Calculated properties

Formula; Space group; Case; measured; Functional; Remark; Result
NbAs(001)/Ru(0001) stack, coincidence cell 2; -; -; -; r2SCAN+rVV10; -; shortest nearest-neighbor distance across the interface 2.55 Å
tetragonal CoNiTe2; P-4m2; -; -; r2SCAN with spin–orbit coupling; -; "orbital contribution to the Co magnetic moment with spins oriented along the c axis 0.115 Bohr magnetons; Co orbital moment for magnetization along the a axis 0.112 Bohr magnetons"
orthorhombic BaBF5; Pmn21; -; -; HSE06 hybrid DFT; -; "computed direct band gap 10.04 eV; computed energy gap including spin-orbit interaction 10.00 eV"
(Y0.75Ca0.25)2Ru2O7; Fd-3m; randomly substituted solid solution; -; r2SCAN meta-GGA; -; atomic volume 11.9 Å^3/atom
SnP2O7; P-1; electrons; -; HSE06 with spin–orbit coupling; -; "thermopower S with 1e+18 carriers/cm³ at 900 K -583 uV/K; thermopower S with 1e+19 carriers/cm³ at 900 K -385 uV/K; thermopower S with 1e+20 carriers/cm³ at 900 K -197 uV/K; thermopower S with 1e+21 carriers/cm³ at 900 K -52 uV/K"
a-Hf0.5Lu0.39Si0.11O1.47N0.22; -; -; -; r2SCAN+rVV10; "a learned potential made the glass; this method failed its lab check; its conductivities tend to be low"; "harmonic (Allen-Feldman) thermal conductivity at 100 K 0.377 W/(m·K); harmonic (Allen-Feldman) thermal conductivity at 150 K 0.506 W/(m·K); harmonic (Allen-Feldman) thermal conductivity at 200 K 0.604 W/(m·K); harmonic (Allen-Feldman) thermal conductivity at 250 K 0.675 W/(m·K); harmonic (Allen-Feldman) thermal conductivity at 400 K 0.788 W/(m·K); harmonic (Allen-Feldman) thermal conductivity at 500 K 0.823 W/(m·K)"
monoclinic HfO2; P21/c; C on O's site next to N on O's site; -; r2SCAN meta-GGA; a level of C_O–N_O may be missing; "lowest obtained energy ΔE_min at 3.64 Å defect spacing and charge -3, measured from the closest-pair configuration -0.12 eV; lowest obtained energy ΔE_min at 3.84 Å defect spacing and charge -3, measured from the closest-pair configuration -0.15 eV"
cubic SnMn2S4; Fd-3m; -; -; r2SCAN meta-GGA; -; magnitude of the Mn spin magnetic moment with spin-orbit coupling 4.28 Bohr magnetons
tetragonal Li2NaF3; I4/mmm; -; -; r2SCAN meta-GGA; -; ΔE_f -2.98 eV per atom
orthorhombic ZnLa; Pnma; -; -; r2SCAN meta-GGA; -; "closest Zn–Zn contact distance 2.46 Å; nearest-neighbour La–Zn distance 3.00 Å"
Na3Mg2BiO6; C2/m; neutral Bi-on-Mg antisite, 36-atom cell; -; DD-r2SCANH; doubtful; computed maximum gap around the Fermi energy 2.256 eV
Cs2BiCuBr6; Fm-3m; -; -; HSE06 hybrid DFT; -; computed band gap 1.61 eV
rhombohedral Zn2Co3V2; R-3m; -; -; r2SCAN meta-GGA; -; "elastic constant C11 285 GPa; elastic constant C12 111 GPa; elastic constant C13 108 GPa; elastic constant C33 262 GPa; elastic constant C44 48.8 GPa; elastic constant C14 10.7 GPa"
rhombohedral SnCrO2; R-3m; -; -; r2SCAN+U; -; D(E_F) with spin-orbit interaction 0.10 per eV per atom
perovskite ScCeO3; -; -; -; r2SCAN+U and HSE06; -; "electronic contribution to the dielectric constant 4.43; optical refractive index 2.10; optical anisotropy Δn 0.013; sub-bandgap reflectance 0.127; electronic polarisability 8.37 Å³ per formula unit; maximum polar-mode LO frequency ω_LO 671 cm⁻¹"
MgZn3Y2Si4; Fmmm; -; -; PET-MAD-S 1.6 (machine-learned potential); -; incompressibility 77 GPa
tetragonal Al4CuPd3; P4/mmm; -; -; r2SCAN meta-GGA; -; "nearest-neighbour Cu–Al distance 2.59 Å; nearest-neighbour Pd–Al distance 2.61 Å"
hexagonal Re2Mo3C4; P63/mmc; -; -; r2SCAN meta-GGA; -; "modulus of rigidity 258.3 GPa; Young's modulus 633 GPa"
AlN; R3m; -; -; r2SCAN meta-GGA; -; "maximum squared thickness-shear coupling factor 2.6 %; maximum effective transverse piezoelectric coefficient e_31,f 0.58 C/m2; maximum energy harvesting figure of merit 4.8 GPa"
monoclinic VNpCdO6; C2/c; -; -; r2SCAN+U; -; "E above hull 77 meV atom⁻¹; ρ_calc 6.41 g/cm3"
Ti4Nb3; I4/mmm; -; -; r2SCAN meta-GGA; -; "ω_p 4.15 eV; r.m.s. Fermi speed 3.12 ×10⁵ m/s; electrical resistivity times electron MFP 9.56 ×10⁻¹⁶ Ω m²; minimum plasma frequency 2.10 eV; largest intraband plasma frequency 4.86 eV; ρλ along the most favorable axis 6.99 ×10⁻¹⁶ Ω m²"
a-Al0.9Hf0.1O1.55/GaN; -; -; -; r2SCAN with hybrid band edges; "a learned potential made the glass; this method failed a lab check: barrier for electrons"; conduction band offset (barrier for electrons) 2.378 eV
tetragonal Al4AgNi3; P4/mmm; neutral Ni antisite on the Ag site (Ni(Ag)), cell size N_atoms = 32; -; DFT-LDA; -; DOS near E_F (about ±0.4 eV) 0.382 states/eV per atom
cubic AuAgZr6; Pm-3; -; -; r2SCAN meta-GGA; -; N(E_F) 1.13 per eV per atom
monoclinic Ga3RhY2; Cm; -; -; DFT (PBEsol); -; mean bond length between the Rh site and its 10 nearest neighbours 2.878 Å
triclinic Al4Ag5; P-1; -; -; r2SCAN meta-GGA; -; ΔE_f -0.03 eV per atom
orthorhombic CsCN; Pmmn; -; CsCN (Pm-3m): density 3.34 g/cm³; r2SCAN meta-GGA; -; "ρ_calc 2.798 g/cm3; average nearest-neighbor distance 1.852 Å; lattice parameter a 4.814 Å; b lattice parameter 6.836 Å; lattice parameter c 5.731 Å; mean bond length between the Cs site and its 8 nearest neighbours 3.393 Å"
orthorhombic SnCa2O4; Pbam; ε_biax = -1.5% in the (010) plane; unstrained SnCa2O4 (Pbam): volume 13.02 Å³/atom (diffraction); DFT (PBEsol); -; atomic volume 12.8 Å^3/atom
rhombohedral Ni3ZnY2; R-3m; -; -; DFT (PBEsol); -; lowest zone-center optical phonon frequency (negative if imaginary) 68.10 cm⁻¹
orthorhombic Zn2SrSb2; Amm2; -; Zn2SrSb2 (P-3m1): band gap 0.27 eV (polycrystal, thermal gap from the Seebeck maximum); HSE06 hybrid DFT; -; computed band gap 0.00 eV
tetragonal HgCuAgSiSe4; I-4; Li atom occupying a Hg lattice site (Li(Hg)); -; r2SCAN with HSE06 band edges; -; "charge-state transition level (0/1−) referenced to the VBM 0.04 eV; charge-state transition level (0/1−) under the CBM 0.81 eV"
rhombohedral DyTlSe2; R-3m; Se vacancy defect (Vac(Se)); -; r2SCAN+rVV10 with HSE06 band edges; further charges may be stable; "ZPL of the conduction-band-to-defect transition (initial charge state +1) 0.88 eV; lattice relaxation energy for electron capture by the +1 charge state 0.32 eV; mean phonon energy ħω for electron capture at q = +1 9 meV; lower bound to the Huang-Rhys S factor for electron capture at a centre in charge state +1 34.2; classical activation energy for non-radiative electron capture by a centre of charge +1 0.25 eV; peak emission energy E_em for electron capture at charge +1 (if radiative) 0.56 eV"